{"compound": "TaCuAu", "space_group": "P-6m2, hexagonal", "method": "DFT-r2SCAN", "volume [Å³/atom]": 15.3}
{"compound": "Sc2RuIr", "space_group": "Fm-3m, cubic", "method": "DFT-r2SCAN", "volume [Å³/atom]": 16.4}
{"compound": "Pt2TiGe", "space_group": "I4/mmm, tetragonal", "method": "DFT-r2SCAN", "volume [Å³/atom]": 15.2}
{"compound": "CsOsBr6", "space_group": "R-3m", "method": "DFT-HSE06", "volume [Å³/atom]": 39.2}
{"compound": "BaGaBi", "space_group": "P63mc, hexagonal", "method": "r2SCAN+rVV10", "volume [Å³/atom]": 33.6}
{"compound": "Ca2MgAu4Ga3", "space_group": "P-4m2", "method": "DFT-r2SCAN", "volume [Å³/atom]": 20.7}
{"compound": "Sm5Ag8In3", "space_group": "Pm-3m, cubic", "method": "DFT-r2SCAN", "volume [Å³/atom]": 22.7}
{"compound": "Be3CoS4", "space_group": "P-43m, cubic", "method": "DFT-r2SCAN", "volume [Å³/atom]": 15.5}
{"compound": "BaCu6Te6S", "space_group": "P2, monoclinic", "method": "DFT-r2SCAN", "volume [Å³/atom]": 23.8}
{"compound": "CsKMoBr6", "space_group": "F-43m, cubic", "method": "LDA+U", "volume [Å³/atom]": 29.1}
{"compound": "MgGeN2", "space_group": "R-3m", "system": "+1% uniaxial strain along [11-20]", "method": "PET-OMAD-S (machine-learned potential)", "volume [Å³/atom]": 9.5}
{"compound": "CdAs4", "space_group": "P21/c, monoclinic", "method": "r2SCAN+rVV10", "volume [Å³/atom]": 24.1}
{"compound": "Nb3WS8", "space_group": "C2/m", "method": "GFN1-xTB (tight binding)", "volume [Å³/atom]": 15.5}
{"compound": "Mo2IrRh", "space_group": "P4/mmm, tetragonal", "method": "DFT (LDA)", "volume [Å³/atom]": 14.2}
{"compound": "CaAg4ZnIn2", "space_group": "R-3m, rhombohedral", "method": "DFT-r2SCAN", "volume [Å³/atom]": 20.5}
{"compound": "MoNi", "space_group": "Pmma, orthorhombic", "method": "DFT-HSE06", "volume [Å³/atom]": 12.7}
{"compound": "Pt0.35Mo0.65S2", "space_group": "R3m, rhombohedral", "system": "random solid solution", "method": "r2SCAN+rVV10", "remark": "The cell didn't keep the structure that is given, since its atoms moved up to 1.4 Å from their sites, so its values are those of a distorted form", "volume [Å³/atom]": 19.3}
{"compound": "Mg4Rh3Ir", "space_group": "R-3m, rhombohedral", "method": "optB88-vdW", "volume [Å³/atom]": 15.0}
{"compound": "BaAl2O4", "space_group": "P6322", "system": "-1.2% uniaxial strain along [0001]", "method": "PET-MAD-S 1.6 (machine-learned potential)", "volume [Å³/atom]": 14.8, "lab value": "unstrained BaAl2O4 (P6322): volume 14.82 Å³/atom (diffraction)"}
{"compound": "Y3MoN5", "space_group": "Pnma, orthorhombic", "method": "DFT-r2SCAN", "volume [Å³/atom]": 15.6}
{"compound": "SrLa2SnO6", "space_group": "R3", "method": "MACE-MPA-0 (machine-learned potential)", "volume [Å³/atom]": 16.3}
{"compound": "Sc2MnS", "space_group": "Cmcm, orthorhombic", "method": "PET-OMat-S (machine-learned potential)", "remark": "doubtful: it relaxed to a cell whose proportions differ from the given one's by over 8%", "volume [Å³/atom]": 17.9}
{"compound": "Sc2Ru5B4", "space_group": "Pbam", "method": "DFT-r2SCAN", "volume [Å³/atom]": 11.5}
{"compound": "V3Mo5", "space_group": "Im-3m", "method": "DFT-r2SCAN", "volume [Å³/atom]": 14.6}
{"compound": "Pd3Au3Zn2Al4", "space_group": "P-3m1, trigonal", "method": "DFT-r2SCAN", "volume [Å³/atom]": 14.9}
{"compound": "La4RhPd3", "space_group": "Pmm2, orthorhombic", "method": "DFT-r2SCAN", "volume [Å³/atom]": 25.1}
{"compound": "Ba3PoSe2", "space_group": "P-3m1", "method": "r2SCAN+rVV10", "volume [Å³/atom]": 39.0}
{"compound": "TaNb2Te6H3", "space_group": "Cm", "method": "r2SCAN+D3(BJ)", "volume [Å³/atom]": 20.4}
{"compound": "HfTa4CN3", "space_group": "Cm, monoclinic", "method": "DFT-r2SCAN", "volume [Å³/atom]": 11.9}
{"compound": "C2HCl5", "space_group": "Pnma, orthorhombic", "system": "ε_[001] = +2.4%, uniaxial", "method": "r2SCAN+D3(BJ)", "volume [Å³/atom]": 21.4}
{"compound": "MoZrSe3Te", "space_group": "Pm, monoclinic", "method": "rev-vdW-DF2", "volume [Å³/atom]": 23.3}
{"compound": "MgPaBr6", "space_group": "C2/m, monoclinic", "method": "r2SCAN+rVV10", "volume [Å³/atom]": 31.8}